Simulation summary

Mn1 N1 O2 Ta1 (Cc) / r2SCAN+rVV10 / shear modulus 86 GPa / Young's modulus 224 GPa
Cu4 P2 Sb1 Sr1 (P4/mmm) / r2SCAN meta-GGA / shear modulus 36.8 GPa / Young's modulus 94.5 GPa / Poisson ratio 0.28 / density 6.13 g/cm³ / hydrostatic bulk modulus 72.4 GPa / universal anisotropy index 0.93
Ga1 Ru1 Sc1 Zr1 (P4mm) / r2SCAN meta-GGA / shear modulus 63.4 GPa / Young's modulus 163 GPa / Poisson ratio 0.29 / density 7.16 g/cm³ / hydrostatic bulk modulus 127 GPa / universal anisotropy index 0.64
Co1 Y2 Zn2 (C2/m) / r2SCAN meta-GGA / shear modulus 26.2 GPa / Young's modulus 69.7 GPa / Poisson ratio 0.33 / density 6.01 g/cm³ / hydrostatic bulk modulus 68.8 GPa / universal anisotropy index 1.4
pyrite-type MnSe2 (Pa-3) / r2SCAN meta-GGA / shear modulus 32.4 GPa / Young's modulus 81.6 GPa / Poisson ratio 0.26 / density 5.38 g/cm³ / hydrostatic bulk modulus 56.3 GPa / universal anisotropy index 0.00 [experiment: bulk modulus = 56.1 GPa (powder, synchrotron X-ray diffraction in a diamond-anvil cell)]
Co1 Cr2 Ni6 (Fmmm) / r2SCAN meta-GGA / shear modulus 93.2 GPa / Young's modulus 238 GPa / Poisson ratio 0.28 / density 8.64 g/cm³ / hydrostatic bulk modulus 178 GPa / universal anisotropy index 1.6
Ca1 La6 Te8 (Fm3̄m) / r2SCAN+rVV10 / shear modulus 26.1 GPa / Young's modulus 66.9 GPa / Poisson ratio 0.28 / density 5.89 g/cm³ / hydrostatic bulk modulus 51.4 GPa / universal anisotropy index 2.9
Ag2 Cu1 P1 S4 (I4̄) / r2SCAN meta-GGA / shear modulus 13.7 GPa / Young's modulus 38.6 GPa / Poisson ratio 0.40 / density 4.57 g/cm³ / hydrostatic bulk modulus 66.1 GPa / universal anisotropy index 0.43
Cu4 O5 Pt1 (Cccm) / r2SCAN+U+rVV10 / shear modulus 35 GPa / Young's modulus 99 GPa
Cr2SiO4 (P42/mcm) / r2SCAN+U / shear modulus 49 GPa / Young's modulus 128 GPa
Cu3 Sn1 (Pm3̄m) / r2SCAN+rVV10 / shear modulus 48.9 GPa / Young's modulus 131 GPa [experiment: Cu3 Sn1 (Cmcm): Young's modulus = 108.3 GPa (polycrystal, static compression test); Cu3 Sn1 (Pmmn): shear modulus = 46.7 GPa (ultrasonic pulse-echo)]
antifluorite dimagnesium carbide / r2SCAN meta-GGA / shear modulus 88.7 GPa / Young's modulus 205 GPa / Poisson ratio 0.15 / density 2.53 g/cm³ / hydrostatic bulk modulus 98.5 GPa / universal anisotropy index 1.1 [experiment: density = 2.503 g/cm³ (cubic), bulk modulus = 87 GPa (cubic)]
Ge1 Na1 Si5 (Pnma) / r2SCAN meta-GGA / shear modulus 37 GPa / Young's modulus 97 GPa
hübnerite (manganese tungstate) / r2SCAN meta-GGA / shear modulus 56 GPa / Young's modulus 149 GPa
Ni1 Pd1 Te4 (P2/m) / r2SCAN+rVV10 / shear modulus 28.8 GPa / Young's modulus 74.2 GPa / Poisson ratio 0.29 / density 7.94 g/cm³ / hydrostatic bulk modulus 53.9 GPa / universal anisotropy index 1.5
In1 Sc1 (P4/mmm) / r2SCAN meta-GGA / shear modulus 39.4 GPa / Young's modulus 100 GPa / Poisson ratio 0.27 / density 5.96 g/cm³ / hydrostatic bulk modulus 72.2 GPa / universal anisotropy index 1.3
Ho1 Sb1 Zr1 (I4/mmm) / r2SCAN+rVV10 / shear modulus 45.1 GPa / Young's modulus 115 GPa / Poisson ratio 0.28 / density 8.47 g/cm³ / hydrostatic bulk modulus 85.8 GPa / universal anisotropy index 0.65
CaNiGe2 (Cmcm) / GGA-PBEsol / shear modulus 41 GPa / Young's modulus 105 GPa
Au1 La1 Se1 Sr1 Te2 (Cmcm) / r2SCAN+rVV10 / shear modulus 23.7 GPa / Young's modulus 60.7 GPa / Poisson ratio 0.28 / density 7.01 g/cm³ / hydrostatic bulk modulus 46.6 GPa / universal anisotropy index 0.19
Ga3 Sn1 Sr4 (Pmm2) / r2SCAN meta-GGA / shear modulus 22.5 GPa / Young's modulus 55.1 GPa / Poisson ratio 0.23 / density 4.38 g/cm³ / hydrostatic bulk modulus 33.3 GPa
Li1 O1 Sr1 (P4/nmm) / r2SCAN meta-GGA / shear modulus 26 GPa / Young's modulus 66 GPa
Al1 Cu1 Y2 (Fm3̄m) / r2SCAN meta-GGA / shear modulus 35.6 GPa / Young's modulus 91.2 GPa / Poisson ratio 0.28 / density 4.91 g/cm³ / hydrostatic bulk modulus 69.7 GPa / universal anisotropy index 0.37
Ni2 Pt7 (P3̄1m) / r2SCAN meta-GGA / shear modulus 86.4 GPa / Young's modulus 232 GPa / Poisson ratio 0.34 / density 18.8 g/cm³ / hydrostatic bulk modulus 247 GPa / universal anisotropy index 0.34
Au1 Pd5 (Cmmm) / r2SCAN meta-GGA / shear modulus 47.0 GPa / Young's modulus 129 GPa / Poisson ratio 0.38 / density 13.1 g/cm³ / hydrostatic bulk modulus 177 GPa / universal anisotropy index 1.3